Simulation summary

Calculations on TlLaS2(0001) (#166) with r²SCAN yield an E_vac − E_VBM of 4.83 eV. With r2SCAN shifted to the HSE06 gap, we obtain for Rb3PdH5 (#127) a lowest photon energy with direct absorption coefficient α_dir ≥ 1 μm⁻¹ of 3.92 eV, a computed onset energy in excess of the band gap Eg of 0.12 eV, a lowest photon energy with direct absorption coefficient α_dir ≥ 10 μm⁻¹ of 4.54 eV, an α_dir(589 nm) of 0.00 per μm and an ideal PCE at 0.5 μm absorber thickness (direct transitions only) of 0.1 %. With r²SCAN, we obtain for ZnBe2Te3 (#9) a lattice contribution to the thermal conductivity at 300 K, maximized over direction (Boltzmann equation, r2SCAN functional) of 18.68 W/mK. Calculations on W_{Sn} in Cu6SnWSe8 (#216) with HSE06 (remark: further charges may be stable) yield a transition level ε(+2/+1) measured from the VBM of 0.26 eV, a transition level ε(+2/+1) measured down from the CBM of 0.79 eV, a transition level ε(+1/0) measured from the VBM of 0.62 eV and a transition level ε(+1/0) measured down from the CBM of 0.44 eV. With r²SCAN, we obtain for ScZrTi (P-6m2) a zz component of the Sc electric-field-gradient tensor in its principal axis system of -0.54 ×10²¹ V/m², an asymmetry parameter η of the Sc EFG tensor of 0.00, a Sc NQCC (absolute value) of 2.86 MHz, a highest NQR transition frequency for Sc of 0.613 MHz, a zz component of the Zr electric-field-gradient tensor in its principal axis system of -5.69 ×10²¹ V/m² and an asymmetry parameter η of the Zr EFG tensor of 0.00. With r²SCAN, we obtain for Cu2TaO3 (#3) a heat of formation of -1.89 eV atom⁻¹. Calculations on orthorhombic Ir3Si4(100) grown on trigonal SrMg2Bi2(10-11) with r2SCAN+rVV10 (remark: this method failed a lab check: work of separation) yield a W_sep of 1.26 J m-2. Calculations on Ti6ZnGa (#187) with r²SCAN yield a computed energy band gap of 0.00 eV. Calculations on NpGe3 (#221) with r²SCAN yield a mean net atomic charge of Np from Bader analysis of 1.28 e and a mean net atomic charge of Ge from Bader analysis of -0.43 e. Calculations on Ta3Au4 (#139) with r²SCAN yield a ⟨V_Bader⟩(Ta) of 15.1 Å³ and a ⟨V_Bader⟩(Au) of 19.2 Å³. Calculations on Ta2MnAl3 (#194) with r²SCAN yield a volume per atom of 15.2 Å^3/atom. Calculations on Ni on Mg's site in MgCd3O4 (P-43m) with r2SCAN with HSE06 band edges (remark: further charges may be stable) yield a transition level ε(+1/0) measured from the VBM of 1.80 eV and a transition level ε(+1/0) measured down from the CBM of 0.03 eV. With PBEsol, we obtain for AlBP2 (#160) (+1% uniaxial strain along [0001]) a frequency of the lowest Γ-point optical mode (negative values denote imaginary frequencies) of 132.4 cm⁻¹, an average lattice thermal conductivity at 300 K of 62.30 W/mK, a lattice contribution to the thermal conductivity normal to the c axis at 300 K of 63.12 W/mK, a phonon thermal conductivity along the c-axis at 300 K of 60.66 W/mK and a mean phonon thermal conductivity κph at 300 K, excluding phonon-isotope scattering of 63.23 W/mK. In the lab, Zr2Ni (CuAl2 type (C16), I4/mcm) shows a bulk modulus of 119 GPa (extrapolated to 0 K). In the lab, Zr2Ni (I4/mcm) shows a density of 7.234 g/cm³ (single crystal, 293 K). In the lab, Zr2Ni (I4/mcm) shows a Young's modulus of 76.82 GPa (polycrystal, film, nanoindentation). With r²SCAN, we obtain for Zr2Ni (#12) a modulus of rigidity of 39.8 GPa, an elastic modulus of 107 GPa, a negative ratio of transverse to axial strain of 0.35, a mass per unit volume of 7.10 g/cm3, a K of 114 GPa and an A^U of 0.70. With r²SCAN, we obtain for ordered Hf0.5Ti0.5Au2 (#123) a reflectance at a wavelength of 450 nm of 47 %, a reflectance at a wavelength of 550 nm of 50 %, a reflectance at a wavelength of 633 nm of 49 % and a reflectance at a wavelength of 650 nm of 49 %. Calculations on NbMo3Fe8 (P3m1) with r²SCAN yield a magnetic moment per atom of 1.75 μB per atom. With LDA, we obtain for Na2Hg2GeSn (P-6m2) a computed energy band gap of 0.00 eV. With r²SCAN, we obtain for Heusler Co2ZnGe a modulus of rigidity of 84.0 GPa, an elastic modulus of 219 GPa, a negative ratio of transverse to axial strain of 0.30, a mass per unit volume of 9.22 g/cm3, a K of 187 GPa and an A^U of 0.51. With HSE06 + spin-orbit coupling, we obtain for AgZn2GaO4 (#121) an intrinsic S at T = 900 K (DOS scattering model) of -834 μV K⁻¹. Calculations on TaRu2In (#225) with HSE06 yield a heat of formation of -0.59 eV atom⁻¹. With r²SCAN, we obtain for Cu5Al (P-62m) a Cu 3d partial density of states at the Fermi level per eV per Cu atom of 0.086 and an Al 3p partial density of states at the Fermi level per eV per Al atom of 0.41. Calculations on beta-VO(PO4) (#62) with HSE06 yield a high-frequency dielectric constant ε∞ of 3.68, an index of refraction of 1.92, an optical birefringence of 0.145, a reflectivity below the band gap of 0.099 and an electronic dipole polarizability of 9.39 Å³ per formula unit. Calculations on TaNbN (Cm) with rev-vdW-DF2 yield a volume per atom of 13.4 Å^3/atom. Calculations on Li4CrMoO6 (#5) with r2SCAN+U yield a heat of formation of -2.26 eV atom⁻¹. With r²SCAN, we obtain for ZrTaNb (I4mm) a bandwidth of hyperbolic dispersion of 0.00 eV and an average imaginary part of the interband relative permittivity (800–2500 nm) of 53. With r2SCAN+rVV10, we obtain for cubic NiAl(110) grown on cubic K2PtCl6(110) (remark: this method failed a lab check: work of separation) a W_sep of 0.384 J m-2. With r²SCAN, we obtain for TiNb3Ga4 (Pmn21) a position of the reflectivity dip of 390 nm and a reflectance at the local minimum of the reflection spectrum of 48 %. Calculations on Sc2PtGa (P21/m) with r²SCAN yield a ⟨V_Bader⟩(Sc) of 11.4 Å³, a ⟨V_Bader⟩(Pt) of 29.2 Å³ and a ⟨V_Bader⟩(Ga) of 23.1 Å³. With r2SCAN+rVV10, we obtain for Ge2Te3 (#147) an incompressibility of 9 GPa. Calculations on Sc5Ge3(10-11) (#193) (terminated by a half layer of Sc, with Ge, Sc, ScGe, Sc, Ge and 2 Sc beneath) with r²SCAN yield a γ_surf of 1.62 J m-2. With r2SCAN+U, we obtain for CsPu2Cl7 (#65) a Cl 3p-band center vs. VBM (occupied states) of -2.59 eV. Calculations on ordered Cs1.5K0.5WS4 (#15) with HSE06+D3 yield a computed energy band gap of 2.92 eV.